First-principles data

According to r²SCAN+D3(BJ), WReS3Te [P3m1] (+1.12% shear strain between [0001] and [1-100]) has a mean nearest-neighbor separation of 2.452 Å, a d_min(S–first shell) of 2.346 Å and a longest center-to-vertex distance in the S coordination polyhedron of 2.412 Å.
According to r²SCAN+rVV10, Ba2Hf3S8 [C2/m] (at 600 K) has a lattice thermal conductivity of 1.5 W m⁻¹ K⁻¹, an isotopically pure κ_ph of 1.5 W m⁻¹ K⁻¹, a polycrystalline lattice thermal conductivity (100 nm grain size) of 1.1 W m⁻¹ K⁻¹, a phonon thermal diffusivity of 0.99 mm²/s, a volumetric heat capacity at constant volume of 1.51 MJ/(m³ K) and a heat-capacity-weighted anharmonic phonon linewidth as a percentage of frequency of 4.8.
According to r2SCAN meta-GGA, the (110) surface of HoPd2Sn [Fm-3m] (ending in HoPd2Sn over HoPd2Sn) has an average surface stress (f_xx + f_yy)/2 (positive in tension) of 2.7 N/m.
At the r2SCAN meta-GGA level, a (111)-oriented surface of D03 FeCo3 (terminated by half a plane of Fe over Co) shows an average surface stress (f_xx + f_yy)/2 (positive in tension) of 2.2 N/m.
According to r²SCAN+rVV10 with HSE06 band edges, Pm-3m MgAg(110) on P-43m Cu3NbSe4(110) (remark: this method failed a lab check: a barrier's change between two metals on one substrate) has an n-SBH of 0.59 eV and a p-SBH of 1.56 eV.
According to r2SCAN meta-GGA, NbFe4P2 [P42/mnm] has a nearest-neighbour bond length d(Fe–P) of 2.25 Å and a nearest-neighbour bond length d(Nb–P) of 2.74 Å.
According to r²SCAN+rVV10, the Zr-terminated CaZrO3(010)/TiN(001) interface has an interfacial separation of 2.11 Å.
According to HSE06 hybrid DFT, B3PAsSb [P3m1] has an electron effective mass m* of 0.29 m₀.
At the r²SCAN+rVV10 level, Pb3Po2Br2 [C2/m] shows a nearest-neighbour bond length d(Pb–Br) of 3.02 Å and a nearest-neighbour bond length d(Pb–Po) of 3.18 Å.
At the r2SCAN meta-GGA level, Sc3Ir4Al [Pmmm] shows a N(E_F) of 0.089 per eV per atom.
According to OFR2, AuCuAg2 [P4/mmm] has a D(E) averaged from about 0.4 eV below to about 0.4 eV above E_F of 0.280 states/eV per atom.
According to r2SCAN meta-GGA, YCuSi3 [P2/m] has a ⟨q_Bader⟩(Y) of 1.66 e, a ⟨q_Bader⟩(Cu) of -0.58 e and a ⟨q_Bader⟩(Si) of -0.36 e.
According to r2SCAN meta-GGA, Y2PtSn4 [Amm2] has an ε″ (interband, 0.5 eV) of 46, an ε″ (interband, 0.75 eV) of 28, an ε″ (interband, 1 eV) of 24, an ε″ (interband, 1.25 eV) of 23, an ε″ (interband, 1.5 eV) of 24 and an ε″ (interband, 2 eV) of 25.
According to r²SCAN+rVV10, SbSiSe3 [R-3] has a K_0 of 29 GPa.
At the AM05 level, TiIrRhSn [I-4m2] shows a ΔE_f of -0.7 eV atom⁻¹.
According to r2SCAN meta-GGA, CaSc2Ga4 [Immm] has a n(Sc 3d) per atom summed over filled states of 1.7, a centre of gravity of the occupied Sc 3d states with respect to the Fermi energy of -1.38 eV, a n(Ga 4s) per atom summed over filled states of 1.1, a centre of gravity of the occupied Ga 4s states with respect to the Fermi energy of -6.56 eV, a n(Ga 4p) per atom summed over filled states of 2.6 and a centre of gravity of the occupied Ga 4p states with respect to the Fermi energy of -2.31 eV.
At the r²SCAN+rVV10 level, C11H10ClNO2S [P-1] shows an energy separation between the two highest valence bands of 0.01 eV.
According to r2SCAN meta-GGA, MgVNi2 [P4/mmm] has a CIELAB lightness of 78, an a* of -2, a CIE b* of -1 and a CIELAB chroma C* of 2.
At the r2SCAN meta-GGA level, Li14P2O3N6 [P-3] shows a frequency ω of the strongest infrared-active mode of 965 cm-1, an integrated IR intensity (strongest peak) of 4663 km/mol, a combined IR intensity of all vibrational modes of 16162 km/mol and a highest infrared-active longitudinal optical mode frequency of 1063 cm-1.
At the GGA-PBEsol level, ordered BeSn0.5Si0.5P2 [I-4] (+1% biaxial strain in the (001) plane) shows a computed lowest direct bandgap of 1.147 eV.
At the r²SCAN + spin-orbit coupling level, BiCuOSe [P4/nmm] (remark: The undoped crystal's own electrons and holes change the coefficient by 10 μV/K or more up to 10¹⁸ per cm³ at 300 K, up to 10²⁰ at 600 K and up to 10²⁰ at 900 K, and the second set's often at heavier doping and lower temperature too. Those values, of which some even have their sign reversed, hang on the gap, and on giving electrons and holes the same relaxation time. r2SCAN usually makes a gap too narrow. HSE06 gives these bands a gap of 0.72 eV) shows a S (undoped, 300 K) of -173 uV/K, a S (undoped, 600 K) of -114 uV/K and a S (undoped, 900 K) of -115 uV/K.
According to r²SCAN+U shifted to the HSE06 gap, NaBa3MoO6 [C2/c] has a computed excess of the optical onset over the energy gap of 0.29 eV, an optical absorption edge at 10 μm⁻¹ (direct transitions only) of 3.78 eV, an α at 589 nm (direct transitions only) of 3.0 per μm and a maximum theoretical PV efficiency for a 0.5-micrometer-thick absorber (direct absorption only) of 11.8 %.
At the r2SCAN meta-GGA level, Y3ZrNi8 [R3m] shows a ⟨q_Bader⟩(Y) of 1.48 e, a ⟨q_Bader⟩(Zr) of 1.39 e and a ⟨q_Bader⟩(Ni) of -0.73 e.
At the GGA-PBEsol level, brownmillerite Sr2In2O5 [Ima2] (-0.8% biaxial strain in the (100) plane) shows a computed band gap E_g of 0.9 eV.
At the r2SCAN meta-GGA level, the (010) surface of In2AlAs2Sb [Cm] (4.3 Å film) shows a surface energy γ of 0.5 J m⁻².
At the r2SCAN meta-GGA level, LaSCl [Pnma] shows a cell volume per atom of 24 Å^3/atom. In experiments on LaSCl (Pbcm), the volume is 28.01 Å³/atom (diffraction).
According to r2SCAN meta-GGA, a (100)-oriented surface of Fe5CoGe6 [P2/m] (terminated by half a plane of Fe over FeGe3) has a workfunction of 4.1 eV.
At the HISS+SOC level, CsK2AsO4 [I-42m] (at 2.5 GPa) shows a computed band gap E_g of 6.5 eV.
At the r²SCAN+rVV10 level, the hexagonal Hf(10-10)/hexagonal AlN(10-10) interface shows a shortest interatomic distance across the interface of 2.06 Å and an interface dipole of -0.0262 eV.
At the derived from HSE06 and from an estimate of the branch point (r²SCAN) level, ordered Mg0.5Hg0.5Se [I-42d] shows a shifted charge neutrality level (CNL) relative to the CBM of -0.079 eV.
At the r2SCAN meta-GGA level, Si3B [I-42d] (no spin) shows a mass density of 2.46 g cm⁻³ and an electronic DOS g(E_F) of 0.442 per eV per atom.
At the r2SCAN meta-GGA level, La6FeSn2S14 [P3] (remark: without LO-TO splitting) shows a maximum zone-center phonon frequency (no LO-TO splitting) of 393 cm-1.